Simulation summary

Compound & Symmetry & Case & Functional & Remark & Result & measured \\
\hline
trigonal cesium hexafluorostannate(IV) & P-3m1 & - & r²SCAN & - & phonon frequency ω of the mode with the highest Raman intensity 556 cm-1; % of total integrated Raman intensity in the dominant peak 58; scattering efficiency of the most intense Raman band 44 ×10⁻⁹ per cm per sr; Raman scattering efficiency dS/dΩ summed over all modes 76 ×10⁻⁹ per cm per sr; orientationally averaged clamped-ion permittivity 2.20 & - \\
orthorhombic CrF8Na2Tl & Cmmm & - & r2SCAN+U shifted to the HSE06 gap & - & absorption threshold for vertical transitions at α = 1 μm⁻¹ 4.09 eV; calculated energy difference ΔE (absorption onset minus band gap) 0.80 eV; absorption coefficient at 589 nm from direct transitions 0.00 per μm; ideal solar cell efficiency for a 0.5 μm thick absorber with direct absorption only 0.2 % & - \\
MnGa2Se4 & I-42m & - & r²SCAN & - & Weiss constant θ -62 K & MnGa2Se4 (I-4): Curie-Weiss temperature -23 K (give or take 2, by magnetic susceptibility, on a powder) \\
cubic Hg4N6O19Pb2 & Fd-3m & - & r²SCAN & - & enthalpy of formation -0.52 eV/atom & - \\
Mg2MnPN4 & Fmm2 & - & r²SCAN & - & max. atomic spin moment ms 3.601 μ_B & - \\
monoclinic SSeSi & C2/m & F incorporated on the Se sublattice & DD-RSH-CAM & - & donor level (1+/0) above Ev 2.13 eV; donor level (1+/0) below Ec 1.86 eV; acceptor level (0/1-) above Ev 3.03 eV; acceptor level (0/1-) below Ec 0.96 eV & - \\
Li4GdUO6 & C2 & - & r2SCAN+U & - & net spin moment 0.00 μ_B/atom & - \\
orthorhombic CaBr2(110) deposited on wurtzite-stannite Cu2CdSiS4(110) & - & - & r2SCAN+rVV10 & - & work of separation W_sep 0.24 J/m^2; smallest cross-interface atomic separation 2.68 Å; interfacial dipole shift 0.51 eV & - \\
monoclinic FeGe2La2 & C2/m & - & r²SCAN & - & net spin moment 0.00 μ_B/atom & - \\
tetragonal NiO6Sr2Te & I4/m & - & r2SCAN+U & - & average on-site harmonic force constant for strontium 109 N/m; average on-site harmonic force constant for nickel 172 N/m; average on-site harmonic force constant for tellurium 768 N/m; average on-site harmonic force constant for oxygen 197 N/m & - \\
tetragonal In4MgSc3 & I4/mmm & - & r²SCAN & - & ħω_p (intraband, unscreened) 4.06 eV; smallest principal value of unscreened ħω_p 3.60 eV; first (lowest) plasmon energy 12.57 eV; percentage of solar radiation absorbed by an opaque slab 44 %; luminous transmittance T_lum for a 10 nm thin film 23 %; spectral width of the hyperbolic regime 0.00 eV & - \\
rhombohedral Nb3O6Ti & R-3 & temperature: 300, mass of: Ti, mass: 300.0 & Boltzmann equation in r2SCAN, with Ti's mass set to 300 & - & relative coherence contribution to the lattice thermal conductivity at room temperature (BTE, r2SCAN, one element's mass changed) 2.74 %; r2SCAN BTE 4ph share of heat-carrying phonon scattering at room temperature with mass substitution on one element 3.4 %; phonon mean free path at 50% cumulative lattice thermal conductivity at room temperature (BTE, r2SCAN, one element's mass changed) 201.3 nm; a-axis lattice thermal conductivity κ_lat at room temperature with mass substitution on one element (r2SCAN, phonon BTE) 8.52 W/(m·K); r2SCAN lattice thermal conductivity κ_lat in the b direction at room temperature from the Boltzmann transport equation with one element's mass altered 8.52 W/(m·K); phonon thermal conductivity in the c direction at room temperature from the BTE with r2SCAN force constants and one element assigned a different mass 9.79 W/(m·K) & - \\
tetragonal AlCrO6Pt & P42nm & - & r²SCAN & metallic, and in good metals electrons carry most of the heat & B/G ratio 2.10; speed of longitudinal sound waves 7.58 km/s; shear wave velocity 4.09 km/s; Debye-averaged speed of sound 4.56 km/s; Debye temperature θD 638 K; κ_min 1.9 W/(m·K) & - \\
monoclinic LaO9Ta3 & P21/m & - & HSE & - & calculated VBM–CBM gap 4.69 eV & LaO9Ta3 (perovskite): band gap 3.87 eV \\
tetragonal AlBeGaSe4 & I-4 & -1.6% biaxial strain in the (001) plane & r²SCAN & - & min. optical phonon freq. at Γ (imag. as negative) 97.27 cm-1 & - \\
tetragonal Ba2Cl2Cu3O4 & I4/mmm & - & optB88-vdW & - & net spin moment 0.07 μ_B/atom & - \\